Task: estimate the r²SCAN result for CaO6TeV in P-31c, trigonal.
Answer: shear modulus μ 49.1 GPa, Young's modulus of elasticity 128 GPa, Poisson's ratio (μ) 0.31, density ρ 4.58 g/cm3, bulk modulus (K) 99.2 GPa and elastic anisotropy index Aᵁ 1.2

Task: estimate the r2SCAN+U+rVV10 result for H4MnO8P2 in C2/c, monoclinic.
Answer: shear modulus μ 21 GPa and Young's modulus of elasticity 55 GPa

Task: estimate the r²SCAN result for ordered Ta2.5Nb0.5Ru2 in C2/m, monoclinic.
Answer: shear modulus μ 90.4 GPa, Young's modulus of elasticity 242 GPa, Poisson's ratio (μ) 0.34, density ρ 14.5 g/cm3, bulk modulus (K) 250 GPa and elastic anisotropy index Aᵁ 0.11

Task: estimate the r²SCAN result for cubic Laves phase Mo2Zr.
Answer: shear modulus μ 60.5 GPa, Young's modulus of elasticity 164 GPa, Poisson's ratio (μ) 0.36, density ρ 8.58 g/cm3, bulk modulus (K) 196 GPa and elastic anisotropy index Aᵁ 0.07
In experiments on it, the shear modulus is 66.1 GPa (longitudinal and transverse sound velocities), the density is 8.605 g/cm³ (C15 Laves, polycrystal, X-ray density) and the bulk modulus is 200.4 GPa (C15, sample with 5% Mo second phase, 0.7% porosity, ultrasonic velocities).

Task: estimate the r²SCAN result for SrNiGa3 in I4mm.
Answer: shear modulus μ 37.1 GPa, Young's modulus of elasticity 94.9 GPa, Poisson's ratio (μ) 0.28, density ρ 6.17 g/cm3, bulk modulus (K) 71.2 GPa and elastic anisotropy index Aᵁ 0.39

Q: What does r2SCAN+rVV10 give for As4Se8Si in F-43m, cubic?
A: The shear modulus μ is 8.0 GPa, the Young's modulus of elasticity is 22.5 GPa, the Poisson's ratio (μ) is 0.41, the density ρ is 4.91 g/cm3, the bulk modulus (K) is 41.0 GPa and the elastic anisotropy index Aᵁ is 0.68.

Q: What does r²SCAN give for AlCu4Zr in F-43m, cubic?
A: The shear modulus μ is 47.7 GPa, the Young's modulus of elasticity is 129 GPa, the Poisson's ratio (μ) is 0.36, the density ρ is 7.49 g/cm3, the bulk modulus (K) is 149 GPa and the elastic anisotropy index Aᵁ is 1.5.

Q: What does r²SCAN give for Ga3Sr5 in I4/mcm, tetragonal?
A: The shear modulus μ is 12.8 GPa, the Young's modulus of elasticity is 32.8 GPa, the Poisson's ratio (μ) is 0.29, the density ρ is 3.79 g/cm3, the bulk modulus (K) is 25.6 GPa and the elastic anisotropy index Aᵁ is 1.8.

Q: What does r²SCAN give for GeN4SrY2 in Cmcm, orthorhombic?
A: The shear modulus μ is 87.0 GPa, the Young's modulus of elasticity is 215 GPa, the Poisson's ratio (μ) is 0.24, the density ρ is 5.51 g/cm3, the bulk modulus (K) is 136 GPa and the elastic anisotropy index Aᵁ is 0.21.

Q: What does PBEsol give for C2Hf3O in C2/m, monoclinic?
A: The shear modulus μ is 159 GPa and the Young's modulus of elasticity is 389 GPa.

Q: What does r2SCAN+rVV10 give for CsLaTe2 in R-3m, rhombohedral?
A: The shear modulus μ is 15.3 GPa, the Young's modulus of elasticity is 38.9 GPa, the Poisson's ratio (μ) is 0.27, the density ρ is 5.10 g/cm3, the bulk modulus (K) is 28.0 GPa and the elastic anisotropy index Aᵁ is 1.2.

Task: estimate the r²SCAN result for Hf4N5Nb in I4/m, tetragonal.
Answer: shear modulus μ 161 GPa, Young's modulus of elasticity 406 GPa, Poisson's ratio (μ) 0.26, density ρ 12.7 g/cm3, bulk modulus (K) 287 GPa and elastic anisotropy index Aᵁ 0.70

Task: estimate the r²SCAN result for praseodymium diarsenide in P21/c, monoclinic.
Answer: shear modulus μ 44.5 GPa, Young's modulus of elasticity 110 GPa, Poisson's ratio (μ) 0.24, density ρ 6.53 g/cm3, bulk modulus (K) 69.8 GPa and elastic anisotropy index Aᵁ 0.13

Q: What does r²SCAN give for Al7Cr2Zn2 in C2/m, monoclinic?
A: The shear modulus μ is 65.8 GPa, the Young's modulus of elasticity is 160 GPa, the Poisson's ratio (μ) is 0.22, the density ρ is 4.27 g/cm3, the bulk modulus (K) is 95.0 GPa and the elastic anisotropy index Aᵁ is 0.18.

Task: estimate the r²SCAN result for Au2F8Mg in P21/c, monoclinic.
Answer: shear modulus μ 16.6 GPa, Young's modulus of elasticity 40.4 GPa, Poisson's ratio (μ) 0.22, density ρ 6.17 g/cm3, bulk modulus (K) 22.1 GPa and elastic anisotropy index Aᵁ 1.7

Q: What does r²SCAN give for BeAlAsTe in Pmn21?
A: The shear modulus μ is 43 GPa and the Young's modulus of elasticity is 107 GPa.

Q: What does r²SCAN give for GeO6SeSr in P-31c, trigonal?
A: The shear modulus μ is 62.1 GPa, the Young's modulus of elasticity is 159 GPa, the Poisson's ratio (μ) is 0.28, the density ρ is 4.91 g/cm3, the bulk modulus (K) is 113 GPa and the elastic anisotropy index Aᵁ is 1.3.

Q: What does r²SCAN give for IrSiTa in Pnma, orthorhombic?
A: The shear modulus μ is 139 GPa, the Young's modulus of elasticity is 358 GPa, the Poisson's ratio (μ) is 0.29, the density ρ is 15.1 g/cm3, the bulk modulus (K) is 278 GPa and the elastic anisotropy index Aᵁ is 0.16.

Q: What does r2SCAN+U give for F6FeMn in P-3, trigonal?
A: The shear modulus μ is 33 GPa and the Young's modulus of elasticity is 76 GPa.

Q: What does r²SCAN give for NiB4 in Cm?
A: The shear modulus μ is 99.2 GPa, the Young's modulus of elasticity is 253 GPa, the Poisson's ratio (μ) is 0.28, the density ρ is 4.49 g/cm3, the bulk modulus (K) is 156 GPa and the elastic anisotropy index Aᵁ is 6.0.

Task: estimate the r²SCAN result for Mn3RhAs4 in P2/m.
Answer: shear modulus μ 43.7 GPa, Young's modulus of elasticity 113 GPa, Poisson's ratio (μ) 0.29, density ρ 6.81 g/cm3, bulk modulus (K) 90.1 GPa and elastic anisotropy index Aᵁ 0.47

Q: What does r2SCAN+rVV10 give for AgTe4Ti2 in P-1, triclinic?
A: The shear modulus μ is 22.0 GPa, the Young's modulus of elasticity is 57.0 GPa, the Poisson's ratio (μ) is 0.30, the density ρ is 6.54 g/cm3, the bulk modulus (K) is 46.1 GPa and the elastic anisotropy index Aᵁ is 0.60.

Q: What does r²SCAN give for Ge4Sn19 in I-43m, cubic?
A: The shear modulus μ is 24 GPa and the Young's modulus of elasticity is 61 GPa.

Task: estimate the r2SCAN+rVV10 result for BiOPSr4 in I4mm, tetragonal.
Answer: shear modulus μ 30.5 GPa, Young's modulus of elasticity 75.0 GPa, Poisson's ratio (μ) 0.23, density ρ 4.96 g/cm3, bulk modulus (K) 45.7 GPa and elastic anisotropy index Aᵁ 0.06

Task: estimate the r²SCAN result for C4HfTi2W in P63/mmc, hexagonal.
Answer: shear modulus μ 209 GPa and Young's modulus of elasticity 506 GPa

Task: estimate the r2SCAN+U result for Na2Ni3O5 in P-1, triclinic.
Answer: shear modulus μ 91 GPa and Young's modulus of elasticity 225 GPa

Task: estimate the r2SCAN+rVV10 result for Ca2GaRh in R3m, rhombohedral.
Answer: shear modulus μ 10.2 GPa, Young's modulus of elasticity 27.8 GPa, Poisson's ratio (μ) 0.36, density ρ 3.74 g/cm3, bulk modulus (K) 27.5 GPa and elastic anisotropy index Aᵁ 2.1

Task: estimate the r2SCAN+rVV10 result for Al2MnTe4 in P-3m1, trigonal.
Answer: shear modulus μ 16 GPa and Young's modulus of elasticity 41 GPa

Task: estimate the r²SCAN result for ε-Al8Fe5.
Answer: shear modulus μ 55 GPa and Young's modulus of elasticity 145 GPa

Q: What does r²SCAN give for AuIn2Yb in Cmcm, orthorhombic?
A: The shear modulus μ is 34.9 GPa, the Young's modulus of elasticity is 90.0 GPa, the Poisson's ratio (μ) is 0.29, the density ρ is 10.7 g/cm3, the bulk modulus (K) is 70.4 GPa and the elastic anisotropy index Aᵁ is 0.76.

Task: estimate the r²SCAN result for Ni3Sn2Y in P-62m, hexagonal.
Answer: shear modulus μ 40.0 GPa, Young's modulus of elasticity 108 GPa, Poisson's ratio (μ) 0.35, density ρ 8.06 g/cm3, bulk modulus (K) 117 GPa and elastic anisotropy index Aᵁ 0.20

Q: What does r²SCAN give for Sr2CuAuP2 in P-6m2?
A: The shear modulus μ is 41.9 GPa, the Young's modulus of elasticity is 105 GPa, the Poisson's ratio (μ) is 0.25, the density ρ is 6.25 g/cm3, the bulk modulus (K) is 69.0 GPa and the elastic anisotropy index Aᵁ is 0.20.